DFT results

compound & space group & system & functional & cell volume per atom [Å³/atom] & measured \\
\hline
RhPt2Cd & C2/m & - & r²SCAN+rVV10+SOC & 15.4 & - \\
triclinic C$_{5}$H$_{6}$N$_{2}$O$_{4}$ & No. 2 & ε$_{biax}$ = +1% in the (010) plane & HSE06+D3 & 9.6 & unstrained C5H6N2O4 (P-1): volume = 9.88 Å³/atom (293 K, diffraction) \\
tetragonal AlPd$_{3}$Pt$_{4}$ & No. 139 & - & r2SCAN & 14.8 & - \\
orthorhombic GeIn$_{4}$S$_{2}$SiTe$_{4}$ & No. 38 & under 1 GPa pressure & PBEsol & 25.1 & - \\